Simulation summary

## Sr₂Pt₄Ge₃Sb [P-4m2]
r2SCAN meta-GGA results
volume per atom: 20.6 A^3/atom

## YZrTiNi9 [R3m], -2% biaxial strain in the (0001) plane
r2SCAN meta-GGA results
volume per atom: 12.7 A^3/atom

## CsRbH₄N₂ [Pm]
r2SCAN meta-GGA results
volume per atom: 16.6 A^3/atom

## Sc₆HO [P-31c]
revTPSS results
volume per atom: 17.9 A^3/atom

## La2RuAl [P63cm]
r2SCAN meta-GGA results
volume per atom: 24.5 A^3/atom

## EuSb2O4I [P4/mmm]
HSE06 hybrid DFT results
volume per atom: 17.5 A^3/atom

## TiNbO4 [Cmmm]
HSE06 hybrid DFT results
volume per atom: 11.0 A^3/atom

## Al₇C₃N₃ [P6₃mc]
r2SCAN meta-GGA results
volume per atom: 11.1 A^3/atom
measured: volume 10.99 Å³/atom (diffraction)

## Ag₂TeBr₆ [R-3]
HSE06+D3 results
volume per atom: 30.4 A^3/atom

## In₃P₂Sb [P3m1]
r2SCAN meta-GGA results
volume per atom: 28.7 A^3/atom

## Cs2SnCl4I2 [I4/mmm]
PBEsol+D3(BJ) results
volume per atom: 32.1 A^3/atom

## MgHgTe₂ [I-42d]
HSE06 hybrid DFT results
volume per atom: 34.5 A^3/atom